According to r²SCAN+rVV10, K2PtCl6-type Rb2TeCl6 has a computed least direct gap of 2.92 eV and a computed band gap with spin-orbit coupling of 2.55 eV. In experiments on it, the optical gap is 2.38 eV (300 K, diffuse reflectance).
According to r2SCAN, monoclinic Al2Ti5 in C2/m, #12 has a states at the Fermi level per eV per atom of its element (Ti 3d) of 0.80 and a states at the Fermi level per eV per atom of its element (Al 3p) of 0.23.
At the r2SCAN level, WMoRu5Cu in Amm2 (on the lattice of WMoRu5Ag) shows a mean distance to the nearest neighbour of 2.687 Å and a mean distance from the Cu site to its 12 nearest neighbours of 2.718 Å.
According to r2SCAN, a phosphorus-for-carbon substitution (P_{C}) (site 3 of 7) in rhombohedral V2Ta3Hf2C7 in R3m, #160 (4.76% P doping) has a lattice constant a of 3.172 Å, a lattice constant c of 53.51 Å, a mean distance from the doped site to its 6 nearest neighbours of 2.425 Å and a change in volume per atom of 2.121 %.
At the r²SCAN+rVV10 level, monoclinic ZnCs4H6 in Cm, #8 shows an energy above hull of 57 meV/atom, a cohesive energy of 1.99 eV/atom and a density of 3.58 g/cm³.
According to r2SCAN, orthorhombic Co2LaCaGe4 in Amm2, #38 has a field gradient Vzz (Ca) of 0.79 ×10²¹ V/m², a field gradient's asymmetry (Ca) of 0.40, a quadrupole coupling size (Ca) of 0.779 MHz, a highest NQR line (Ca) of 0.164 MHz, a field gradient Vzz (La) of 4.13 ×10²¹ V/m² and a field gradient's asymmetry (La) of 0.73.
According to r2SCAN, TaCo4Al5 in P4/mmm (-0.5% biaxial strain in the (001) plane) has a density of states within about 0.2 eV of the Fermi level of 0.387 states/eV per atom, an energy relative to the unstrained cell of 0.693 meV/atom and a mean in-plane stress, positive in tension of -1.796 GPa.
According to PBEsol, monoclinic Ti3Ge5As in C2, #5 has an elastic Debye temperature of 502.0 K.
According to r2SCAN, orthorhombic PtZr3S in Cmcm, #63 has a shear modulus of 54.7 GPa, a Young's modulus of 145 GPa, a Poisson ratio of 0.33, a density of 8.40 g/cm³, a hydrostatic bulk modulus of 140 GPa and a universal anisotropy index of 0.39.
At the r2SCAN level, monoclinic CsHSO4(010) surface (terminated by half a layer of O over O) shows a filled surface states above valence top of 0.39 eV and a tensile surface stress averaged over directions of 0.2 N/m.
At the r²SCAN+rVV10 level, orthorhombic NdBr3 in Cmcm, #63 shows a bulk over shear modulus of 1.73, a longitudinal sound speed of 2.95 km/s, a transverse sound speed of 1.69 km/s, a mean sound speed of 1.87 km/s, a Debye temperature of 180 K and a minimum lattice thermal conductivity of 0.37 W/(m K).
At the r2SCAN level, tetragonal InIr4Sc5 in P4/mmm, #123 (remark: metallic, and in good metals electrons carry most of the heat) shows a bulk over shear modulus of 1.80, a longitudinal sound speed of 4.69 km/s, a transverse sound speed of 2.65 km/s, a mean sound speed of 2.95 km/s, a Debye temperature of 335 K and a minimum lattice thermal conductivity of 0.81 W/(m K).
According to r²SCAN + spin-orbit coupling, electrons as charge carriers in monoclinic ordered Mg0.5Zn0.5Te in Cm, #8 has a Seebeck coefficient at 300 K (doping 1e+18 per cm³) of -280 μV/K, a Seebeck coefficient at 300 K (doping 1e+19 per cm³) of -115 μV/K and a Seebeck coefficient at 300 K (doping 1e+20 per cm³) of -58 μV/K.
At the optB88-vdW level, orthorhombic CuTiSc in Cmmm, #65 (remark: doubtful: it includes the strain energy of another functional's geometry) shows an energy of formation of -0.07 eV per atom.
At the r2SCAN level, tetragonal In4CuMg5 in P4/mmm, #123 shows a field gradient Vzz (Cu) of 2.03 ×10²¹ V/m², a field gradient's asymmetry (Cu) of 0.00, a quadrupole coupling size (Cu) of 10.8 MHz and a highest NQR line (Cu) of 5.41 MHz.
At the r²SCAN+rVV10 level, monoclinic ordered SnTe0.2Se0.8(31-2) surface in C2/m, #12 (terminated by Sn5TeSe4 over Sn5TeSe4) shows a surface energy of 0.32 J/m².
At the r²SCAN+rVV10 level, S in P3121 shows a nearest neighbours (S–S) of 2.07 Å.
According to r²SCAN+rVV10 with HSE06 band edges, an arsenic interstitial (As_{i}) in orthorhombic MgBa2As2 in Cmc21, #36 has a unpaired electrons (charge +1) of 0.00, a unpaired electrons (charge 0) of 1 and a unpaired electrons (charge -1) of 0.00.
According to r²SCAN+U shifted to the HSE06 gap, CaMoF5 in P21/c has an onset of direct absorption at 1 per μm of 4.56 eV, a computed onset above band gap of 0.51 eV, an onset of direct absorption at 10 per μm of 7.97 eV, a direct absorption at 589 nm of 0.00 per μm and an efficiency of an ideal solar cell 0.5 μm thick by direct absorption of 0.0 %.
At the r2SCAN level, Ti2AlN on AlGaN2(000-1) shows an interface energy of -2.07 J/m².
According to HSE06, Li4FeSnO6 in C2 has a computed least direct gap of 1.74 eV and a computed band gap with spin-orbit coupling of 1.52 eV.
At the r2SCAN level, hexagonal GaRu3Y2 in P63/mmc, #194 shows a permittivity at 633 nm (ε1) of -1.3 and a permittivity at 633 nm (ε2) of 24.
At the TM level, Sr3Ga3Ge2TaO14 in P321 (+2% biaxial strain in the (0001) plane) shows a mean electron mass of 0.40 electron masses.
At the r2SCAN level, Mg2GaVO6 in R3 (at 600 K) shows a lattice thermal conductivity of 2.3 W/(m K), an isotopically pure lattice thermal conductivity of 2.3 W/(m K), a lattice thermal conductivity in 100 nm grains of 2.1 W/(m K), a lattice thermal diffusivity of 0.60 mm²/s, an isochoric heat capacity of 3.80 MJ/(m³ K) and a heat capacity weighted anharmonic linewidth percent of frequency of 6.5.
According to r2SCAN, orthorhombic Pd16Co2Ge9 in Amm2, #38 has a shear modulus of 41 GPa and a Young's modulus of 114 GPa.
According to r²SCAN with HSE06 band edges, an oxygen vacancy defect (Vac_{O}) in cubic Sc2CaO4 in Fd-3m, #227 (remark: further charges may be stable) has a transition level above valence band (+2/+1) of 2.95 eV, a transition level below conduction band (+2/+1) of 2.62 eV, a transition level above valence band (+1/0) of 4.14 eV and a transition level below conduction band (+1/0) of 1.43 eV.
According to PBEsol, SrWO4 in Cmc21 (remark: without LO-TO splitting) has a top optical phonon of 862 cm⁻¹. Experimentally, SrWO4 (I41/a) has a highest zone-centre phonon of 921 cm⁻¹ (room-temperature Raman scattering).
According to r²SCAN+rVV10, tetragonal BiCaSr2N in P4/mmm, #123 has a rms displacement along one axis at 0 K (Sr) of 0.044 Å, a rms displacement along one axis at 0 K (Ca) of 0.056 Å, a rms displacement along one axis at 0 K (Bi) of 0.036 Å and a rms displacement along one axis at 0 K (N) of 0.062 Å.
At the r2SCAN level, orthorhombic GaCaB3O7 in Cmme, #67 shows an elastic constant (C11) of 336 GPa, an elastic constant (C12) of 117 GPa, an elastic constant (C13) of 70.4 GPa, an elastic constant (C22) of 461 GPa, an elastic constant (C23) of 87.7 GPa and an elastic constant (C33) of 405 GPa.
At the r²SCAN+rVV10 level, Bi2IrVTe6 in Pc shows a density of 8.20 g/cm³, an energy above competing phases of 75 meV/atom and a cohesive energy of 3.56 eV/atom.
According to HSE06 with spin-orbit coupling where it matters, over all directions, tetragonal SnZnCu2S4 in I-4, #82 has a mean electron mass of 0.20 electron masses.
At the r²SCAN with HSE06 band edges level, a magnesium-for-yttrium substitution (Mg_{Y}) in cubic Y2O3 in Ia-3, #206 (24d site (0.28, 0, 0.25), growth conditions most favorable to the defect) (remark: further charges may be stable) shows a formation energy with Fermi level in mid gap of 0.85 eV.